Crystal & Symmetry & Case & experimental value & Method & V/N [Å³ per atom] \\
\hline
Al$_{6}$S$_{13}$Zn$_{4}$ & I$\bar{4}$3m, no. 217 & - & - & DFT-r2SCAN & 23.0 \\
Pt$_{3}$Si & Pnma, no. 62 & - & - & DFT-r2SCAN & 14.8 \\
WPt5 & P-62m & +2% uniaxial strain along [1-100] & - & SevenNet-0 (machine-learned potential) & 15.8 \\
AuInSn & P4/nmm, no. 129 & - & - & DFT-r2SCAN & 23.1 \\
Pd5Ag2Te & I4mm & +1.2% uniaxial strain along [001] & - & DFT-HSE06 & 16.6 \\
half-Heusler ErNiSb & F-43m & - & volume = 20.55 Å³/atom (diffraction) & DFT-r2SCAN & 20.5 \\
TlCeCuS3 & Cmcm & - & - & DFT-r2SCAN & 24.3 \\
BaCa$_{5}$Mg$_{6}$ & Cmmm, no. 65 & - & - & DFT-r2SCAN & 33.0 \\
PtSe$_{4}$W & Cm, no. 8 & - & - & r²SCAN+rVV10 & 21.9 \\
face-centered tetragonal In & - & - & volume = 26.02 Å³/atom (diffraction) & DFT-PBEsol & 25.6 \\
schiavinatoite (BNbO$_{4}$) & - & - & volume = 8.81 Å³/atom (diffraction) & DFT-r2SCAN & 8.9 \\
Au$_{2}$Cd$_{2}$ScY & P4/mmm, no. 123 & superlattice, 1/1 stacking & - & PET-OMat-S (machine-learned potential) & 21.5 \\
CdGaIr$_{2}$ & P4/mmm, no. 123 & - & - & mBEEF & 14.9 \\
As$_{2}$CaNi$_{2}$Sc & P6$_{3}$/mmc, no. 194 & - & - & DFT-r2SCAN & 17.1 \\
LaNi3Cu2 & Cmmm & - & - & DFT-r2SCAN & 14.4 \\
Al$_{5}$As$_{3}$N$_{2}$ & R3m, no. 160 & pressure: 3 GPa & - & HSE03 & 16.9 \\
BeHgCdTe3 & Imm2 & - & - & DFT-HSE06 & 30.6 \\
RhSbSi & P4/nmm, no. 129 & - & - & r²SCAN+rVV10 & 17.5 \\
Fe$_{2}$MgO$_{4}$ & Imma, no. 74 & - & Fe2MgO4 (P4122): volume = 9.98 Å³/atom (diffraction) & PBE0 & 10.4 \\
HgZn3Te4 & Amm2 & - & - & Stillinger-Weber (force field) & 29.6 \\
Ag$_{2}$CdSeSiTe$_{3}$ & Cm, no. 8 & Cm-ordered, unlike-pair fraction 50% & - & DFT-PBEsol & 29.0 \\
zinc-blende BrCu & - & pressure: 1.5 GPa & BrCu (F-43m) at ambient pressure: volume = 23.03 Å³/atom (diffraction) & MACE-MPA-0+D3(BJ) (machine-learned potential) & 21.7 \\
Sc2GaN3 & Immm & - & - & DFT-PBEsol & 10.7 \\
NbV6Mo3 & P21/m & - & - & DFT-r2SCAN & 14.4 \\
AlN$_{4}$Sc$_{2}$Y & R$\bar{3}$m, no. 166 & (10$\bar{1}$0) plane strained biaxially by -0.8% & - & PET-OMat-S (machine-learned potential) & 11.4 \\
Co3NiAl2 & Cm & - & - & PET-OMat-S (machine-learned potential) & 11.6 \\
Ag3AsNd & P4/nmm & spin-unpolarized & - & DFT-r2SCAN & 22.1 \\
BaSrPdAl & R3m & - & - & DFT-r2SCAN & 36.9 \\
V10CuAg & C2/m & - & - & HSE12 & 13.3 \\
FeO$_{5}$VZn & C2/c, no. 15 & - & - & r²SCAN+U & 12.1 \\
TaNb3Ga4 & Cm & - & - & r²SCAN+SOC & 16.4 \\
Ta2CrFe & P4/mmm, #123 & - & - & MACE-MPA-0 (machine-learned potential) & 14.5 \\